First-principles data

Calculations on Mg(VO)$_4$(PO$_4$)$_4$ (P1) with r²SCAN+U shifted to the HSE06 gap yield a theoretical onset above band gap of 0.43 eV, an onset of direct absorption at 10 per μm of 3.92 eV, a direct absorption at 589 nm of 0.38 per μm and an efficiency of an ideal solar cell 0.5 μm thick by direct absorption of 9.2 %. Calculations on pyrochlore Hg$_2$Ni$_2$OF$_6$ (at 600 kelvin) with r²SCAN+U yield a frequency below which heat is carried in 100 nm grains (50%) of 46 cm-1 and a frequency below which heat is carried in 100 nm grains (90%) of 302 cm-1. With r²SCAN with HSE06 band edges, we obtain for zirconium incorporated on the dysprosium sublattice (ZrDy) in lithium dysprosium antimonide (Li$_3$DySb$_2$) (P$\bar{3}$m1) (in the growth environment that most promotes this defect) a formation energy with Fermi level at valence band top (charge +1) of 0.60 eV, a formation energy with Fermi level at valence band top (charge 0) of 0.60 eV and a formation energy with Fermi level at valence band top (charge -1) of 1.06 eV. Calculations on intermetallic V$_2$Co (I4/mcm) (cell parameters taken from Ta$_2$Co) with HSE03 yield a lowest optical phonon at the zone centre (negative if imaginary) of -122.0 cm⁻¹. Calculations on barium indium arsenide (BaIn$_2$As$_2$) (P2/m) with r²SCAN+rVV10 yield a formation energy of -0.81 eV/atom. Calculations on intermetallic Cu$_5$Au$_5$Sn$_2$ (P2) (at 5 gigapascals) with DFT-r2SCAN yield a density of states within about 0.4 eV of the Fermi level of 0.271 states/eV per atom. Calculations on hafnium vanadium tin sulfide (HfV$_2$SnS$_8$) (P2/m) (ferromagnetic) with rev-vdW-DF2 yield a density of states within about 0.4 eV of the Fermi level of 0.536 states/eV per atom, a spin polarisation near the Fermi level of 68.44 % and a largest spin moment on one atom of 1.037 μB. With Stillinger-Weber (force field), we obtain for cadmium mercury telluride (Cd$_5$Hg$_2$Te$_7$) (R3m) ((0001) in-plane biaxial strain of +1.5%) an energy relative to the unstrained cell of 3.625 meV/atom and a mean in-plane stress, positive in tension of 1.123 GPa. With DFT-HSE06, we obtain for manganese incorporated on the silicon site (MnSi) in glassy O$_{45.45}$Hf$_{18.18}$Si$_{18.18}$N$_{18.18}$ (avg. over sites) (remark: this method missed its lab check in oxides; a learned potential made the glass) a vertical level above valence band (charge +1 to 0) of 2.30 eV, a vertical level above valence band (charge 0 to -1) of 2.44 eV, a vertical level below conduction band (charge 0 to -1) of 1.97 eV, a vertical level above valence band (charge -1 to -2) of 3.67 eV and a vertical level below conduction band (charge -1 to -2) of 0.71 eV. Experimentally, PdF2 (P42/mnm) has a volume of 13.64 Å³/atom (diffraction). With DFT-r2SCAN, we obtain for rutile-type PdF2 (P42/mnm) a volume of 14.0 Å³/atom. With r²SCAN+rVV10, we obtain for cesium holmium scandium telluride (Cs$_3$Ho$_2$ScTe$_6$) (C2/m) a nearest neighbours (Sc–Te) of 2.98 Å, a nearest neighbours (Ho–Te) of 3.07 Å and a nearest neighbours (Cs–Te) of 3.74 Å. Measurements on Rh on TiO2 (rutile) find a Schottky barrier for electrons of 0.6 eV (n-type, in air). Calculations on Rh(111) on anatase-structured TiO$_2$(101) with r²SCAN+rVV10 with HSE06 band edges yield an electron barrier of 0.42 eV. Calculations on glassy Ge$_{24}$Se$_{76}$ (at.%) with r²SCAN with HSE06's shift (remark: a learned potential made the glass; this method failed a lab check: Tauc gap, between like materials) yield a theoretical Tauc gap of 1.878 eV. With DFT-HSE06, we obtain for BaCo2F6 (P-31m) a theoretical least direct gap of 5.09 eV. In experiments on SrSn(PO4)2 (C2/c), the density is 4.146 g/cm³ (single crystal, 298 K, X-ray density, single-crystal X-ray diffraction). With DFT-r2SCAN, we obtain for SrSn(PO$_4$)$_2$ (C2/c) an energy above hull of 0.0 meV/atom, a cohesive energy of 5.46 eV/atom, a density of 4.10 g/cm³ and a formation energy with spin-orbit coupling of -2.577 eV/atom. With DFT-r2SCAN, we obtain for intermetallic Nb$_3$Ag (Cmmm) a net magnetic moment of 0.00 μB/atom. Calculations on Ca$_6$P$_3$N (R$\bar{3}$) (at 300 kelvin) with r²SCAN+rVV10 yield a frequency below which heat is carried (50%) of 47 cm-1 and a frequency below which heat is carried (90%) of 134 cm-1. With DFT-r2SCAN, we obtain for barium platinum gallium antimonide (Ba$_2$Pt$_4$Ga$_3$Sb) (P$\bar{4}$m2) an absorption of a small sphere in water (400 to 700 nm) of 26 μm²/μm³ and an absorption of a small sphere in water (700 to 1350 nm) of 4.8 μm²/μm³. Calculations on Cu2O3 (R-3c) with spin-polarised G0W0 from HSE06 yield a margin from the conduction edge up to the lowest empty d level by G0W0 from HSE06 of 0.00 eV. With MS-B86bl, we obtain for VTi$_3$C$_3$N(11$\bar{2}$0) (R3m) (d$_{slab}$ = 7.5 Å) a work function of 3.60 eV. With DFT-PBEsol, we obtain for intermetallic Ti$_4$FeCo$_3$ (P4/mmm) a density of states within about 0.4 eV of the Fermi level of 1.030 states/eV per atom, a spin polarisation near the Fermi level of 11.89 % and a largest spin moment on one atom of 0.738 μB. With DFT-r2SCAN, we obtain for intermetallic Fe$_2$Ni$_5$Zn (I4/mmm) a formation energy of -0.10 eV/atom. Calculations on lead palladium neptunium oxide (PbPdNpO$_6$) (P$\bar{3}$1c) with DFT-r2SCAN yield an energy above hull of 45 meV/atom, a cohesive energy of 4.92 eV/atom, a density of 7.98 g/cm³ and a formation energy with spin-orbit coupling of -1.773 eV/atom. Calculations on TiO$_2$(101) (I4$_1$/amd) grown on SiO$_2$(10$\bar{1}$0) (P3$_2$21) with r²SCAN+rVV10 yield a shortest distance across of 1.63 Å.